Q: What does PBEsol give for rhombohedral Sc5Nb3Fe6Be9Al [R3m]?
A: The mean atomic volume is 12 Å^3/atom.

Task: estimate the r²SCAN+rVV10 result for cubic Fr2LiPmI6 [Fm-3m].
Answer: mean atomic volume 43 Å^3/atom

Q: What does r2SCAN give for cubic Mg3Ir8Ge4 [Pm-3m]?
A: The mean atomic volume is 14 Å^3/atom.

Q: What does r²SCAN+rVV10 give for monoclinic CaCdVO3Te [P21]?
A: The mean atomic volume is 18 Å^3/atom.

Task: estimate the r2SCAN result for tetragonal CaAg2SnS4 [P-42m].
Answer: mean atomic volume 26 Å^3/atom

Task: estimate the r2SCAN result for tetragonal ordered CdSe0.5Te0.5 [P-4m2] (uniaxial [100] strain of +3%).
Answer: mean atomic volume 32 Å^3/atom

Task: estimate the r²SCAN+rVV10 result for monoclinic Sr6P2NS [P21/c].
Answer: mean atomic volume 28 Å^3/atom

Q: What does r2SCAN give for tetragonal Hf2MoZn [P4/mmm]?
A: The mean atomic volume is 18 Å^3/atom.

Task: estimate the SCAN result for hexagonal Cs4K2SbP [P-6m2] (uniaxial [0001] strain of +2%).
Answer: mean atomic volume 47 Å^3/atom

Task: estimate the HSE06+D3(BJ) result for triclinic H3Se2 [P1].
Answer: mean atomic volume 17 Å^3/atom

Q: What does r²SCAN+rVV10 give for orthorhombic Eu3In2P4 [Pnnm]?
A: The mean atomic volume is 25 Å^3/atom.
Measurements on it find a volume of 25.59 Å³/atom (90 K, diffraction).

Q: What does r²SCAN+U give for cubic Ba2FeUO6 [Fm-3m]?
A: The mean atomic volume is 15 Å^3/atom.
When it is measured, the volume is 14.61 Å³/atom (diffraction).

Task: estimate the r²SCAN+rVV10 result for rhombohedral AgCoBr3 [R3c].
Answer: mean atomic volume 24 Å^3/atom

Q: What does r²SCAN+rVV10 give for triclinic C26H38N4NiO4 [P-1]?
A: The mean atomic volume is 8 Å^3/atom.

Task: estimate the r2SCAN result for rhombohedral Cu2GaGe [R-3m].
Answer: mean atomic volume 15 Å^3/atom

Task: estimate the PBEsol result for V3B2 [P4/mbm] (+1.6% biaxial strain in the (001) plane).
Answer: mean atomic volume 10 Å^3/atom
As measured, unstrained V3B2 (P4/mbm) has a volume of 10.02 Å³/atom (diffraction).

Task: estimate the r2SCAN result for tetragonal Ir2Be2Al [P4/mbm].
Answer: mean atomic volume 11 Å^3/atom

Task: estimate the MACE-MPA-0 (machine-learned potential) result for BaSr2CoSi2O8 [P-3m1].
Answer: mean atomic volume 14 Å^3/atom

Q: What does r2SCAN give for Ba3Lu2O6 [I4/mmm]?
A: The mean atomic volume is 18 Å^3/atom.

Task: estimate the PBEsol result for orthorhombic MgSiO3 perovskite.
Answer: mean atomic volume 8 Å^3/atom
As measured, MgSiO3 (Pnma) has a volume of 8.12 Å³/atom (diffraction).

Q: What does r2SCAN give for tetragonal LaRh2Cu4 [I4/mmm]?
A: The mean atomic volume is 15 Å^3/atom.

Task: estimate the r2SCAN result for cubic Ni24Ir5 [I-43m].
Answer: mean atomic volume 11 Å^3/atom

Q: What does r2SCAN give for hexagonal Ti5MnSn3 [P63/mcm]?
A: The mean atomic volume is 18 Å^3/atom.

Task: estimate the r²SCAN+rVV10 result for triclinic NaLiMo2O2Br2F8 [P-1].
Answer: mean atomic volume 16 Å^3/atom

Task: estimate the r2SCAN result for rhombohedral KSr5Ru3Ta2O18 [R3].
Answer: mean atomic volume 13 Å^3/atom

Q: What does r2SCAN give for orthorhombic Ca4Ir2Pt2C3N [Fmmm]?
A: The mean atomic volume is 17 Å^3/atom.

Task: estimate the HSE06 result for Mg2Mn2S3Te [Pm].
Answer: mean atomic volume 22 Å^3/atom

Q: What does r²SCAN+U give for monoclinic Sr2MnSn2O8 [C2/m]?
A: The mean atomic volume is 14 Å^3/atom.

Q: What does rVV10 give for rock salt CeN?
A: The mean atomic volume is 17 Å^3/atom.
Experimentally, it has a volume of 15.73 Å³/atom (diffraction).

Task: estimate the r²SCAN+rVV10 result for 1T-HfSe2 [P-3m1].
Answer: mean atomic volume 25 Å^3/atom

Task: estimate the r²SCAN+U+rVV10 result for trigonal HgNi2Br6 [P-31m].
Answer: mean atomic volume 26 Å^3/atom

Task: estimate the r2SCAN result for monoclinic InGa3Al2N6 [Cm].
Answer: mean atomic volume 12 Å^3/atom